DFT results

- LiSbTeO6 (R3): vdW-DF-cx density 4.98 g/cm3
- KTaO3 (Pm-3m), -1.5% uniaxial strain along [001]: rVV10 volume 12.9 Å3/atom; vs lab value: unstrained KTaO3 (Pm-3m): volume = 12.69 Å³/atom (298 K, diffraction)
- beta-NiH (001), 11.0 Å film: PBE work function 4.59 eV
- CsCu2AuSe2 (C2/m): PBE volume 32.1 Å3/atom
- La6Ge3I5 (C2/m): PBE total magnetic moment per atom 0.00 μB per atom
- Na3Ni11Co3O28 (P1): r2SCAN+rVV10 density 4.31 g/cm3, energy above the convex hull of competing phases -7 meV/atom, cohesion energy 4.55 eV per atom
- TiAl3-type NbGa3: PBEsol elastic constant C13 58.12 GPa, elastic constant C33 275.5 GPa, elastic constant C44 87.95 GPa, Hill-averaged Poisson ratio 0.215, longitudinal sound velocity v_l (polycrystalline) 5.747 km s⁻¹, transverse sound velocity v_t of the polycrystalline aggregate 3.463 km s⁻¹
- LaCuSi (P63/mmc): r2SCAN+rVV10 principal EFG component V_zz at Cu 9.51 10²¹ V/m², asymmetry parameter of the electric field gradient at the copper site 0.00, zero-field ⁶³Cu NQR line frequency 25.29 MHz, magnitude of the electric quadrupole coupling constant of the ⁶³Cu nucleus 50.58 MHz